Simulation summary

Q: What does r2SCAN+rVV10 give for C3H18N3Na3O9S3 in R-3, no. 148?
A: The modulus of rigidity (G) is 7.5 GPa, the tensile modulus is 20.4 GPa, the transverse contraction ratio is 0.36, the mass per unit volume is 1.63 g/cm3, the bulk modulus is 24.8 GPa and the universal elastic anisotropy index is 2.7.

Task: estimate the r2SCAN meta-GGA result for Hf3Zr3CoAl2 in P-62m, no. 189.
Answer: modulus of rigidity (G) 62.9 GPa, tensile modulus 160 GPa, transverse contraction ratio 0.27, mass per unit volume 8.57 g/cm3, bulk modulus 115 GPa and universal elastic anisotropy index 0.01

Q: What does r2SCAN meta-GGA give for HfRh6Sn in P4/mmm?
A: The modulus of rigidity (G) is 107 GPa, the tensile modulus is 278 GPa, the transverse contraction ratio is 0.30, the mass per unit volume is 12.6 g/cm3, the bulk modulus is 231 GPa and the universal elastic anisotropy index is 0.67.

Q: What does r2SCAN meta-GGA give for Er2O2(CN2) in P-3m1, no. 164?
A: The modulus of rigidity (G) is 29.2 GPa, the tensile modulus is 82.0 GPa, the transverse contraction ratio is 0.40, the mass per unit volume is 7.19 g/cm3, the bulk modulus is 139 GPa and the universal elastic anisotropy index is 5.9.

Task: estimate the r2SCAN meta-GGA result for ZrOsGe in P-62m, no. 189.
Answer: modulus of rigidity (G) 105 GPa and tensile modulus 271 GPa

Q: What does r2SCAN+rVV10 give for Cs2SnSiTe4 in P2_1/c, no. 14?
A: The modulus of rigidity (G) is 8 GPa and the tensile modulus is 20 GPa.

Task: estimate the r2SCAN meta-GGA result for CaCr2P2 in I4/mmm, no. 139.
Answer: modulus of rigidity (G) 36.2 GPa, tensile modulus 91.6 GPa, transverse contraction ratio 0.27, mass per unit volume 3.95 g/cm3, bulk modulus 63.7 GPa and universal elastic anisotropy index 0.47

Q: What does r2SCAN meta-GGA give for C49-titanium disilicide?
A: The modulus of rigidity (G) is 116 GPa, the tensile modulus is 270 GPa, the transverse contraction ratio is 0.17, the mass per unit volume is 4.07 g/cm3, the bulk modulus is 131 GPa and the universal elastic anisotropy index is 0.29.
Measurements on TiSi2 (Cmcm) find a density of 3.85 g/cm³ (C49, X-ray). Measurements on TiSi2 (C49, Cmcm) find a Young's modulus of 142 GPa (film, wafer curvature). Measurements on TiSi2 (Cmcm) find a Poisson's ratio of 0.27 (film, substrate curvature and X-ray diffraction). Measurements on TiSi2 (Fddd) find a shear modulus of 116.9 GPa (single crystal, Hill average of Nakamura's measured elastic constants) and a bulk modulus of 148.9 GPa (single crystal, Hill average of Nakamura's measured elastic constants).

Task: estimate the r2SCAN+rVV10 result for Ba6PdPt2 in P-31m, no. 162.
Answer: modulus of rigidity (G) 6.0 GPa, tensile modulus 15.8 GPa, transverse contraction ratio 0.33, mass per unit volume 5.45 g/cm3, bulk modulus 14.3 GPa and universal elastic anisotropy index 4.4

Q: What does r2SCAN+U give for Th2S3-type titanium(III) oxide?
A: The modulus of rigidity (G) is 137 GPa, the tensile modulus is 338 GPa, the transverse contraction ratio is 0.23, the mass per unit volume is 5.17 g/cm3, the bulk modulus is 208 GPa and the universal elastic anisotropy index is 0.14.
In experiments on it, the bulk modulus is 258.3 GPa (powder, synchrotron X-ray diffraction under pressure). In experiments on Ti2O3 (corundum type, R-3c), the density is 4486 kg/m³, or 4.486 g/cm³. In experiments on Ti2O3 (α-Al2O3 type, R-3c), the shear modulus is 94.51 GPa (296 K, Hill average of single-crystal constants, ultrasonic pulse) and the Poisson's ratio is 0.303 (300 K, Hill average of single-crystal constants, ultrasonic pulse).

Q: What does r2SCAN meta-GGA give for Ba2Pt3AgGe4 in P-4m2, no. 115?
A: The modulus of rigidity (G) is 35.8 GPa, the tensile modulus is 95.3 GPa, the transverse contraction ratio is 0.33, the mass per unit volume is 9.83 g/cm3, the bulk modulus is 93.0 GPa and the universal elastic anisotropy index is 0.51.

Q: What does r2SCAN meta-GGA give for AgBS2 in I-42d, no. 122?
A: The modulus of rigidity (G) is 27 GPa and the tensile modulus is 73 GPa.

Q: What does r2SCAN meta-GGA give for Sc4Mg3Ni in P4/mmm, no. 123?
A: The modulus of rigidity (G) is 30.4 GPa, the tensile modulus is 77.7 GPa, the transverse contraction ratio is 0.28, the mass per unit volume is 3.01 g/cm3, the bulk modulus is 58.0 GPa and the universal elastic anisotropy index is 2.0.

Task: estimate the r2SCAN meta-GGA result for Rh4Zn3Sb in I4/mmm, no. 139.
Answer: modulus of rigidity (G) 84.8 GPa, tensile modulus 222 GPa, transverse contraction ratio 0.31, mass per unit volume 10.7 g/cm3, bulk modulus 194 GPa and universal elastic anisotropy index 0.15

Task: estimate the r2SCAN meta-GGA result for NbMnGaC in P-3m1, no. 164.
Answer: modulus of rigidity (G) 106 GPa, tensile modulus 261 GPa, transverse contraction ratio 0.24, mass per unit volume 7.33 g/cm3, bulk modulus 164 GPa and universal elastic anisotropy index 0.15

Task: estimate the r2SCAN meta-GGA result for Ta5Mo2 in C2/m.
Answer: modulus of rigidity (G) 81.0 GPa, tensile modulus 216 GPa, transverse contraction ratio 0.34, mass per unit volume 15.1 g/cm3, bulk modulus 220 GPa and universal elastic anisotropy index 0.23